When alpha-tin (external pressure of 4 GPa) is calculated with DFT-PBEsol, the Poisson's ratio (Hill average) is 0.335, the longitudinal speed of sound in a polycrystal is 3.853 km/s, the transverse speed of sound in a polycrystal is 1.921 km/s and the elastic Debye temperature is 201.5 K. When Sn (I41/amd) at ambient pressure is measured, the longitudinal speed of sound is 3320 m/s (298 K, rolled) and the transverse speed of sound is 1670 m/s (298 K, rolled). When Sn (beta (white tin), I41/amd) at ambient pressure is measured, the Poisson's ratio is 0.33. When Sn (gray, Fd-3m) at ambient pressure is measured, the Debye temperature is 210 K (calorimetric, low-temperature limit).

We ran DFT-PBEsol on cubic potassium antimonide and found that its lattice constant a is 8.398 Å, its density is 2.680 g/cm³ and its mean distance to the nearest neighbour is 3.637 Å. As measured, it has a = 8.493 Å (cubic, BiF3 type) and a density of 2.59 g/cm³ (cubic, X-ray density).

When Cs2BeInBr5 in I4/mcm is calculated with r2SCAN+rVV10, the density is 4.21 g/cm³, the energy above competing phases is 60 meV/atom and the cohesive energy is 3.19 eV/atom.

When TiO(SO4) in Cmcm is calculated with r2SCAN+D4, the volume is 13.8 Å³/atom. In experiments on TiO(SO4) (Pnma), the volume is 12.95 Å³/atom (298 K, diffraction).

When TlInCl2 in Amm2, #38 is calculated with DFT-r2SCAN, the electronic permittivity by r2SCAN is 5.49.

When PNH3Br3 in P-1, #2 is calculated with r2SCAN+D4, the density is 3.05 g/cm³ and the energy above competing phases is 86 meV/atom.

We ran DFT-r2SCAN on BiB3O6 in P2/c and found that its volume is 11.4 Å³/atom. Experiment gives BiB3O6 (C2) a volume of 11.13 Å³/atom (diffraction).

We ran HSE06@PBE on ordered Cd0.5Zn0.5Te in R3m, #160 and found that its calculated smallest direct gap is 1.361 eV.

When Rb2Ni5Se5 in I4/m, #87 (double counting: fixed, kelvin: 600) is calculated with PBEsol+DMFT at 600 K with a fixed double counting, paramagnetic, the paramagnet's gap by DMFT is 0.0 eV, the mass enhancement by DMFT is 1.8, the electronic heat capacity coefficient γ by DMFT, per formula unit is 72.3 mJ/(mol K²), the paramagnet's largest lasting local moment along one axis by DMFT is 0.3 μB and the largest instantaneous local moment along one axis by DMFT is 1.08 μB.

We ran DFT-PBE on In2BAs3 in P3m1, #156 and found that its volume is 24.2 Å³/atom.

We ran HSEsol on NaCl-type barium telluride (+2% (001) biaxial strain, out-of-plane dimension fixed) and found that its calculated smallest direct gap is 2.660 eV.

When CoBeAl in P4/nmm, #129 is calculated with DFT-r2SCAN, the root-mean-square Fermi velocity is 3.75 10⁵ m/s.

When EuWC2 in Pnma, #62 is calculated with DFT-r2SCAN, the largest atomic moment is 6.44 μB, the magnetisation is 1.40 T, the size of the spin polarisation at Fermi level is 48 % and the lead of parallel spins over the best other order is 4 meV per magnetic atom.

We ran DFT-PBE on a (10-10)-oriented Al6SbAs5 surface in P31m, #157 (6.1 Å thick) (remark: doubtful: it includes the strain energy of another functional's geometry) and found that its surface energy is 0.69 J/m2.

When Li2Fe2(SO4)2F3 in R3, #146 is calculated with r2SCAN+U, the volume is 11.7 Å³/atom.

We ran r2SCAN+rVV10 on Ba2ZnBr2Cl4 in P21 and found that its density is 4.17 g/cm³, its energy above competing phases is 37 meV/atom and its cohesive energy is 3.92 eV/atom.